1. AuPt3Pd2 in C2/m: r2SCAN energy above the convex hull 44 meV atom⁻¹, cohesive energy 4.79 eV per atom, DOS(E_F) 1.53 per eV per atom, Sommerfeld parameter γ from the bare DOS at E_F 21.60 mJ/(mol K²), ρ_calc 17.77 g/cc, heat of formation with spin-orbit effects included -0.025 eV per atom
2. Zr4AsN2S in P-6m2: r2SCAN energy above the convex hull 98 meV atom⁻¹, cohesive energy 6.45 eV per atom, DOS(E_F) 0.42 per eV per atom, Sommerfeld parameter γ from the bare DOS at E_F 7.84 mJ/(mol K²), ρ_calc 6.74 g/cc
3. La2RuFeSi4 in Amm2: PBEsol+DMFT electronic specific-heat coefficient γ 13.088 mJ/(mol K²)
4. RuNiMo in P2_1/m: r2SCAN energy above the convex hull 22 meV atom⁻¹, cohesive energy 5.55 eV per atom, DOS(E_F) 0.77 per eV per atom, Sommerfeld parameter γ from the bare DOS at E_F 5.43 mJ/(mol K²), ρ_calc 10.74 g/cc
5. Al2Au5Ag5 in C2/m: r2SCAN energy above the convex hull 36 meV atom⁻¹, cohesive energy 3.37 eV per atom, DOS(E_F) 0.27 per eV per atom, Sommerfeld parameter γ from the bare DOS at E_F 7.6 mJ/(mol K²), ρ_calc 12.77 g/cc, heat of formation with spin-orbit effects included -0.161 eV per atom
6. Zr3Y4O12 in P-1: r2SCAN vibrational entropy at 50 K 15 J/(mol K), vibrational entropy at 100 K 76 J/(mol K), vibrational entropy at 200 K 226 J/(mol K), vibrational entropy at 298 K 359 J/(mol K), vibrational entropy at 600 K 648 J/(mol K), vibrational entropy at 1000 K 882 J/(mol K)
7. Zr5Pd in P4/mmm: r2SCAN energy above the convex hull 38 meV atom⁻¹, cohesive energy 5.63 eV per atom, DOS(E_F) 1.04 per eV per atom, Sommerfeld parameter γ from the bare DOS at E_F 14.64 mJ/(mol K²), ρ_calc 7.19 g/cc
8. In2NbHf5 in I4/mmm: r2SCAN energy above the convex hull 77 meV atom⁻¹, cohesive energy 5.49 eV per atom, DOS(E_F) 0.71 per eV per atom, Sommerfeld parameter γ from the bare DOS at E_F 13.36 mJ/(mol K²), ρ_calc 11.67 g/cc, heat of formation with spin-orbit effects included -0.110 eV per atom
9. amorphous As15Sb19Se66 (at.%): r2SCAN+rVV10 (remark: a learned potential made the glass) vibrational contribution to the entropy at 300 K 5.29 k_B per atom, ZPVE 23.4 meV atom⁻¹
10. amorphous Ta2O5–La2O3 (89 mol% Ta2O5, 11 mol% La2O3): r2SCAN+rVV10 (remark: a learned potential made the glass) vibrational contribution to the entropy at 300 K 2.53 k_B per atom, ZPVE 70.2 meV atom⁻¹
11. chalcopyrite zinc germanium nitride (ZnGeN2): r2SCAN vibrational entropy at 50 K 2.8 J/(mol K), vibrational entropy at 100 K 14.8 J/(mol K), vibrational entropy at 200 K 42.4 J/(mol K), vibrational entropy at 298 K 67.2 J/(mol K), vibrational entropy at 600 K 124.4 J/(mol K), vibrational entropy at 1000 K 172.0 J/(mol K)
12. BaSrCu4 in Immm: r2SCAN energy above the convex hull 47 meV atom⁻¹, cohesive energy 3.24 eV per atom, DOS(E_F) 0.38 per eV per atom, Sommerfeld parameter γ from the bare DOS at E_F 5.28 mJ/(mol K²), ρ_calc 5.70 g/cc
13. V2O5 in C2/m: a learned potential, harmonic, at constant volume, on a structure that the potential relaxed and DFT didn't harmonic heat capacity at 298 K by a learned potential 123.9 J/(mol K) [lab value: V2O5 (Pmmn): heat capacity = 127.3 J/(mol K) (298 K)]
14. MgRh2PtB in P4/mmm: r2SCAN energy above the convex hull 55 meV atom⁻¹, cohesive energy 5.39 eV per atom, DOS(E_F) 0.69 per eV per atom, Sommerfeld parameter γ from the bare DOS at E_F 8.10 mJ/(mol K²), ρ_calc 10.52 g/cc, heat of formation with spin-orbit effects included -0.488 eV per atom
15. Pt2Hf2VS10 in P-3m1: PBEsol+DMFT electronic specific-heat coefficient γ 47.67 mJ/(mol K²)
16. B2 ruthenium aluminide (RuAl): PBEsol+DMFT electronic specific-heat coefficient γ 4.586 mJ/(mol K²)
17. 2H-tungsten diselenide (WSe2): r2SCAN+rVV10 average atomic volume at 300 K 20.82 Å³ per atom, theoretical density at a temperature of 300 K 9.09 g/cc, static bulk modulus 39 GPa, bulk modulus K at T = 0 K 38 GPa, bulk modulus K at T = 300 K 36 GPa, isobaric heat capacity at 300 K 69.6 J/(mol K) [lab value: volume = 20.26 Å³/atom (diffraction), density = 9.2 g/cm³, bulk modulus = 72 GPa, heat capacity = 72.6 J/(mol K) (298.15 K)]
18. Sc4AuTeSe2 in P2/m: r2SCAN energy above the convex hull 80 meV atom⁻¹, cohesive energy 4.76 eV per atom, DOS(E_F) 0.58 per eV per atom, Sommerfeld parameter γ from the bare DOS at E_F 10.88 mJ/(mol K²), ρ_calc 6.25 g/cc, heat of formation with spin-orbit effects included -1.411 eV per atom
19. Al4IrRh3 in P4/mmm: PBEsol+DMFT electronic specific-heat coefficient γ 4.848 mJ/(mol K²)
20. Co4Fe in I4/m: PBEsol+DMFT electronic specific-heat coefficient γ 62.70 mJ/(mol K²)
21. NiNbB2 in Pnma: PBEsol+DMFT at 600 K with a fixed double counting share of the density of states projected onto magnetic ions at the poorer gap edge in dynamical mean-field theory (0 if there is no gap or a wide band sets it) 0.00 %, electronic heat capacity coefficient by DMFT 2.72 mJ/(mol K²)
22. RhRuZr4 in P4/mmm: r2SCAN energy above the convex hull 18 meV atom⁻¹, cohesive energy 6.27 eV per atom, DOS(E_F) 0.72 per eV per atom, Sommerfeld parameter γ from the bare DOS at E_F 10.20 mJ/(mol K²), ρ_calc 8.22 g/cc
23. Cu4Co3Sc2 in Fmmm: r2SCAN energy above the convex hull 0.0 meV atom⁻¹, cohesive energy 4.43 eV per atom, DOS(E_F) 0.47 per eV per atom, Sommerfeld parameter γ from the bare DOS at E_F 9.90 mJ/(mol K²), ρ_calc 7.24 g/cc
24. scandium bromide (ScBr3) in R-3: r2SCAN+rVV10 C_v(50 K) 42.8 J/(mol K), C_v(100 K) 72.0 J/(mol K), C_v(200 K) 90.4 J/(mol K), C_v(298 K) 95.2 J/(mol K), C_v(600 K) 98.8 J/(mol K), C_v(1000 K) 99.2 J/(mol K) [lab value: heat capacity = 95.3 J/(mol K) (298.15 K)]